MACE-MPA-0 (machine-learned potential) gives BST 50/50 (space group Amm2) a volume of 12.9 Å3/atom. GFN1-xTB (tight binding) predicts that zinc-blende boron monoarsenide (at a pressure of 6 GPa) has a volume of 12.6 Å3/atom. In experiments on BAs (F-43m) at ambient pressure, the volume is 13.63 Å³/atom (diffraction). GGA-PBEsol predicts that BaMg$_{2}$RhH$_{8}$ (space group Pmmm) has a volume of 11.1 Å3/atom. r²SCAN predicts that Ca3Co7Ni2B6 (space group Cmmm) has a volume of 10.7 Å3/atom. PET-OMAD-S (machine-learned potential) gives InAlNSb (space group P3m1) a volume of 21.4 Å3/atom. GGA-PBEsol gives SrCaGa8 (space group Cmmm) a volume of 20.1 Å3/atom. GGA-PBEsol predicts that titanium monosulphide (space group P4/nmm) has a volume of 14.8 Å3/atom. Experimentally, TiS (R-3m) has a volume of 14.86 Å³/atom (diffraction). r²SCAN+U gives Ba$_{2}$PdWO$_{6}$ (space group Fm-3m) a volume of 14.1 Å3/atom. PET-MAD-S 1.6+D3(BJ) (machine-learned potential) predicts that NaBiTeSe (space group P3m1) (periodic 3/3 multilayer) has a volume of 36.2 Å3/atom. HSE06+D3 predicts that lutetium oxide bromide (space group R-3m) has a volume of 19.2 Å3/atom. In the lab, LuOBr (P4/nmm) shows a volume of 19.73 Å³/atom (293 K, diffraction). r²SCAN gives ZrCrP (space group I4/mmm) a volume of 15.5 Å3/atom. SevenNet-0 (machine-learned potential) predicts that MoIr (space group P-3m1) has a volume of 15.3 Å3/atom. Measurements on MoIr (Pmma) find a volume of 14.64 Å³/atom (diffraction). MACE-MPA-0 (machine-learned potential) predicts that AlB2-type YB2 (space group P6/mmm) (at 6 GPa) has a volume of 11.5 Å3/atom. Experiment gives YB2 (P6/mmm) at ambient pressure a volume of 12.12 Å³/atom (diffraction). r²SCAN predicts that Ruddlesden-Popper distrontium titanate has a volume of 13.6 Å3/atom. Measurements on it find a volume of 13.58 Å³/atom (diffraction). r²SCAN predicts that gallium sesquiselenide (space group C2/m) has a volume of 23.0 Å3/atom. In the lab, Ga2Se3 (Cc) shows a volume of 24.56 Å³/atom (diffraction). r²SCAN gives InAlSiS4 (space group I-4) a volume of 25.6 Å3/atom. r²SCAN+rVV10 gives Ir$_{2}$Te$_{2}$ICl (space group Pmm2) a volume of 26.1 Å3/atom. GGA-PBE predicts that beryllium tetraboride (space group Pnnm) (ISPIN = 1) has a volume of 6.9 Å3/atom. GGA-PBEsol gives KYS2 (space group R-3m) a volume of 25.1 Å3/atom. As measured, it has a volume of 25.54 Å³/atom (293 K, diffraction). r²SCAN+rVV10 gives KCuZrTe$_{3}$ (space group Cmcm) a volume of 28.9 Å3/atom. r²SCAN gives sodium europium double molybdate (space group C2/m) a volume of 16.7 Å3/atom. PET-OMat-S (machine-learned potential) gives AlBN$_{2}$ (space group P3m1) ((10-10)-plane biaxial strain: +2.4%) a volume of 8.6 Å3/atom. r²SCAN gives Ca$_{3}$La$_{2}$Zn$_{5}$Se$_{4}$ (space group R-3m) a volume of 23.4 Å3/atom. r²SCAN gives RbSiHS (space group P21/m) a volume of 23.6 Å3/atom.